crystal	space group	system	theory	remark	result	experiment
MAX-phase CGeTi2	-	at 6 GPa	DFT-PBEsol	-	volumetric strain -3.278 %	-
F4OOsRb	P4/m	-	DFT (r2SCAN)	-	V/N 17.3 Å3/atom	-
Al3Pd4Zn	Im-3m	-	DFT-PBEsol	-	total magnetic moment per atom 0.00 Bohr magnetons per atom	-
AlGaInP3	P3m1	-	DFT-PBEsol	-	V/N 21.9 Å3/atom	-
Rb3Se4Ta	Pnma	-	r²SCAN+rVV10	-	ΔEf -1.35 eV per atom	-
Li5Mg2N3	R3m	-	DFT (r2SCAN)	-	ΔEf -0.61 eV per atom	-
O3-type sodium cobalt oxide	-	-	DFT (r2SCAN)	-	computed smallest direct gap 1.425 eV	-
BeCaClP	P-3m1	-	DFT (r2SCAN)	-	ρ 2.35 g/cm3; energy above the convex hull of competing phases 36 meV atom⁻¹; cohesive energy Ec 4.17 eV per atom	-
BeCrVO4	Pnma	-	DFT (r2SCAN)	-	ΔEf -2.66 eV per atom	-
LiNi3O4	I4132	-	r²SCAN+U	the magnetic order is undecided	total magnetic moment per atom 0.12 Bohr magnetons per atom	-
Co2O4V	Imma	-	DFT (r2SCAN)	-	ΔEf -1.80 eV per atom	-
AlGaIn2S6	P-6m2	-	DFT-PBEsol	-	minimum optical phonon frequency ω_min at the Γ point (imaginary modes negative) -122.1 cm-1	-
Ba2AuCdPb6	Cm	-	DFT (r2SCAN)	-	ρ 9.23 g/cm3; energy above the convex hull of competing phases 29 meV atom⁻¹; cohesive energy Ec 2.97 eV per atom; density of states at the Fermi level 0.34 per eV per atom	-
LiNaSe	P4/nmm	-	DFT-PBEsol	-	ρ 2.781 g/cm3; ⟨dNN⟩ 2.730 Å; unit-cell edge length a 4.512 Å; unit cell dimension c 6.390 Å; average distance from the Li site to its 4 nearest neighbors 2.651 Å	-
AuNa5Sb2	R-3m	-	r²SCAN+rVV10	-	computed Kane energy parameter of the lowest vertical band-to-band transition 0.01 eV; computed optical absorption edge minus bandgap 0.85 eV	-
rutile magnesium fluoride	P42/mnm	at 4 GPa	PBE+D3(BJ)	-	V/N 10.6 Å3/atom	MgF2 (P42/mnm) at ambient pressure: volume 10.87 Å³/atom (diffraction)